First-principles data

## Ni3Ge (Imma), on the lattice of Pt3Ge
PBEsol+DMFT results
remark: doubtful: the result may have an error that comes from the set-up or the analysis
Sommerfeld coefficient: 6.688 mJ/(mol K²)

## BaMn2V2O8 (#142)
r2SCAN+U results
vib. entropy (50 K): 21 J/(mol K)
vib. entropy (100 K): 75 J/(mol K)
vib. entropy (200 K): 187 J/(mol K)
vib. entropy (298 K): 278 J/(mol K)
vib. entropy (600 K): 471 J/(mol K)
vib. entropy (1000 K): 628 J/(mol K)

## Ti3Ru(110) surface (#225), slab thickness = 8.8 Å
PBEsol+DMFT results
Sommerfeld coefficient: 29.564 mJ/(mol K²)

## CoSi (#12)
r2SCAN+DMFT at 600 K with a fixed double counting results
magnetic-ion character at the poorer band edge in DMFT, set to 0 if gapless or if a wide band determines the gap: 0.00 %
electronic heat capacity coefficient by DMFT: 2.4 mJ/(mol K²)
measured: CoSi (P213): Sommerfeld coefficient = 1.3 mJ/(mol K²)

## Ti5Al2C3 (#166)
r2SCAN+DMFT at 600 K with a fixed double counting results
magnetic-ion character at the poorer band edge in DMFT, set to 0 if gapless or if a wide band determines the gap: 0.00 %
electronic heat capacity coefficient by DMFT: 7.5 mJ/(mol K²)

## VRu3 (#194)
PBEsol+DMFT results
Sommerfeld coefficient: 17.844 mJ/(mol K²)

## TiRhIrGe (#119)
r2SCAN results
convex hull distance ΔE_hull: 20 meV atom⁻¹
cohesion energy: 6.05 eV per atom
total DOS at the Fermi energy: 0.18 per eV per atom
Sommerfeld parameter γ from the bare DOS at E_F: 1.72 mJ/(mol K²)
theoretical density: 12.13 g/cc
formation energy per atom including spin-orbit coupling: -0.760 eV per atom

## Y4SbPTe2 (P2/m)
r2SCAN+rVV10 results
convex hull distance ΔE_hull: 29 meV atom⁻¹
cohesion energy: 5.24 eV per atom
total DOS at the Fermi energy: 0.40 per eV per atom
Sommerfeld parameter γ from the bare DOS at E_F: 7.52 mJ/(mol K²)
theoretical density: 5.75 g/cc
formation energy per atom including spin-orbit coupling: -1.649 eV per atom

## Ca2Mg3Pt2Ga (#8)
r2SCAN results
convex hull distance ΔE_hull: 32 meV atom⁻¹
cohesion energy: 3.66 eV per atom
total DOS at the Fermi energy: 0.50 per eV per atom
Sommerfeld parameter γ from the bare DOS at E_F: 9.44 mJ/(mol K²)
theoretical density: 5.86 g/cc
formation energy per atom including spin-orbit coupling: -0.708 eV per atom

## Y4SbSe3 (#65)
r2SCAN+rVV10 results
convex hull distance ΔE_hull: 8 meV atom⁻¹
cohesion energy: 5.41 eV per atom
total DOS at the Fermi energy: 0.42 per eV per atom
Sommerfeld parameter γ from the bare DOS at E_F: 8.00 mJ/(mol K²)
theoretical density: 5.91 g/cc
formation energy per atom including spin-orbit coupling: -1.880 eV per atom

## VMn2Ge (#123), biaxial ε_∥ = +1.2%, (100) plane
PBEsol+DMFT results
Sommerfeld coefficient: 18.796 mJ/(mol K²)

## IrNiCu4 (P4/mmm)
PBEsol+DMFT results
Sommerfeld coefficient: 15.144 mJ/(mol K²)

## Mg2GeSiN4 (#31)
r2SCAN results
vib. entropy (50 K): 2.4 J/(mol K)
vib. entropy (100 K): 14.4 J/(mol K)
vib. entropy (200 K): 55.2 J/(mol K)
vib. entropy (298 K): 98.4 J/(mol K)
vib. entropy (600 K): 206.4 J/(mol K)
vib. entropy (1000 K): 300.0 J/(mol K)

## Na2MgCl4 (#55)
r2SCAN results
vib. entropy (50 K): 22.4 J/(mol K)
vib. entropy (100 K): 78.4 J/(mol K)
vib. entropy (200 K): 172.2 J/(mol K)
vib. entropy (298 K): 235.9 J/(mol K)
vib. entropy (600 K): 354.2 J/(mol K)
vib. entropy (1000 K): 443.1 J/(mol K)

## TiCoNi2Al4 (P4/mmm)
PBEsol+DMFT results
Sommerfeld coefficient: 11.824 mJ/(mol K²)

## RhBO3 (#176)
r2SCAN, quasi-harmonic to first order, at constant pressure, with the electrons' part, if any results
r2SCAN-calculated heat capacity Cp at room temperature: 76.5 J/(mol K)

## Ba2Mg3Al (#166)
r2SCAN results
convex hull distance ΔE_hull: 45 meV atom⁻¹
cohesion energy: 2.24 eV per atom
total DOS at the Fermi energy: 0.83 per eV per atom
Sommerfeld parameter γ from the bare DOS at E_F: 11.76 mJ/(mol K²)
theoretical density: 3.28 g/cc

## Mg2MnNbO6 (P1)
r2SCAN+U results
heat capacity at 50 K and constant volume: 14 J/(mol K)
heat capacity at 100 K and constant volume: 59 J/(mol K)
heat capacity at 200 K and constant volume: 143 J/(mol K)
heat capacity at 298 K and constant volume: 187 J/(mol K)
heat capacity at 600 K and constant volume: 230 J/(mol K)
heat capacity at 1000 K and constant volume: 242 J/(mol K)

## Pd2PtCu4 (#71)
r2SCAN results
convex hull distance ΔE_hull: 106 meV atom⁻¹
cohesion energy: 4.24 eV per atom
total DOS at the Fermi energy: 0.36 per eV per atom
Sommerfeld parameter γ from the bare DOS at E_F: 6.02 mJ/(mol K²)
theoretical density: 11.62 g/cc
formation energy per atom including spin-orbit coupling: -0.032 eV per atom

## PdHf8Ge4Te8 (#166)
r2SCAN, quasi-harmonic to first order, at constant pressure, with the electrons' part, if any results
r2SCAN-calculated heat capacity Cp at room temperature: 517 J/(mol K)

## Sc2PtSn (#11)
r2SCAN results
convex hull distance ΔE_hull: 0.0 meV atom⁻¹
cohesion energy: 5.29 eV per atom
total DOS at the Fermi energy: 0.19 per eV per atom
Sommerfeld parameter γ from the bare DOS at E_F: 1.76 mJ/(mol K²)
theoretical density: 8.06 g/cc
formation energy per atom including spin-orbit coupling: -1.036 eV per atom

## K4Mo2O6S2·3H2O (#15)
r2SCAN results
heat capacity at 50 K and constant volume: 129 J/(mol K)
heat capacity at 100 K and constant volume: 237 J/(mol K)
heat capacity at 200 K and constant volume: 340 J/(mol K)
heat capacity at 298 K and constant volume: 398 J/(mol K)
heat capacity at 600 K and constant volume: 472 J/(mol K)
heat capacity at 1000 K and constant volume: 508 J/(mol K)

## CrFe2Cu (I4/mmm)
PBEsol+DMFT results
Sommerfeld coefficient: 40.64 mJ/(mol K²)

## Sc2As (#62)
r2SCAN results
convex hull distance ΔE_hull: 41 meV atom⁻¹
cohesion energy: 4.71 eV per atom
total DOS at the Fermi energy: 0.52 per eV per atom
Sommerfeld parameter γ from the bare DOS at E_F: 3.63 mJ/(mol K²)
theoretical density: 4.56 g/cc

## GaZr4Se8 (#166)
r2SCAN+rVV10 results
convex hull distance ΔE_hull: 42 meV atom⁻¹
cohesion energy: 5.15 eV per atom
total DOS at the Fermi energy: 0.33 per eV per atom
Sommerfeld parameter γ from the bare DOS at E_F: 10.3 mJ/(mol K²)
theoretical density: 5.31 g/cc

## LaMnGe3 (#107)
r2SCAN results
convex hull distance ΔE_hull: 115 meV atom⁻¹
cohesion energy: 4.20 eV per atom
total DOS at the Fermi energy: 0.46 per eV per atom
Sommerfeld parameter γ from the bare DOS at E_F: 5.35 mJ/(mol K²)
theoretical density: 6.78 g/cc

## MgAg2Ga (P4/mmm)
r2SCAN results
convex hull distance ΔE_hull: 26 meV atom⁻¹
cohesion energy: 2.67 eV per atom
total DOS at the Fermi energy: 0.28 per eV per atom
Sommerfeld parameter γ from the bare DOS at E_F: 2.64 mJ/(mol K²)
theoretical density: 7.45 g/cc

## Na2HgPb (#63)
r2SCAN results
convex hull distance ΔE_hull: 24 meV atom⁻¹
cohesion energy: 1.60 eV per atom
total DOS at the Fermi energy: 0.22 per eV per atom
Sommerfeld parameter γ from the bare DOS at E_F: 2.04 mJ/(mol K²)
theoretical density: 6.55 g/cc
formation energy per atom including spin-orbit coupling: -0.277 eV per atom

## infinite-layer LaNiO2, -2.4% (001) biaxial strain, out-of-plane dimension fixed
PBEsol+DMFT results
Sommerfeld coefficient: 17.608 mJ/(mol K²)

## Sr2IrAuC (#123)
r2SCAN results
convex hull distance ΔE_hull: 25 meV atom⁻¹
cohesion energy: 4.82 eV per atom
total DOS at the Fermi energy: 0.33 per eV per atom
Sommerfeld parameter γ from the bare DOS at E_F: 3.95 mJ/(mol K²)
theoretical density: 8.29 g/cc
formation energy per atom including spin-orbit coupling: -0.458 eV per atom

## PtS (P42/m)
r2SCAN, harmonic, at constant volume results
lattice specific heat at 298 K in the harmonic approximation (r2SCAN): 43.4 J/(mol K)
measured: PtS (P42/mmc): heat capacity = 43.4 J/(mol K) (298.15 K, evaluated table of thermochemical data)

## KVH2Cl8 (#2)
r2SCAN+rVV10 results
heat capacity at 50 K and constant volume: 104 J/(mol K)
heat capacity at 100 K and constant volume: 173 J/(mol K)
heat capacity at 200 K and constant volume: 236 J/(mol K)
heat capacity at 298 K and constant volume: 258 J/(mol K)
heat capacity at 600 K and constant volume: 277 J/(mol K)
heat capacity at 1000 K and constant volume: 286 J/(mol K)